Simulation summary

According to DFT-PBEsol, HfAg (space group Pmma) has a cell volume per atom of 18.7 Å³/atom.
At the DFT-r2SCAN level, Cu3C (space group R-3c, rhombohedral) shows a cell volume per atom of 11.2 Å³/atom.
According to DFT-r2SCAN, YSn (space group Cmcm, orthorhombic) has a cell volume per atom of 27.5 Å³/atom.
According to r²SCAN+rVV10, SiO2 (space group C2, monoclinic) has a cell volume per atom of 17.4 Å³/atom. In experiments on SiO2 (P3221), the volume is 12.57 Å³/atom (diffraction).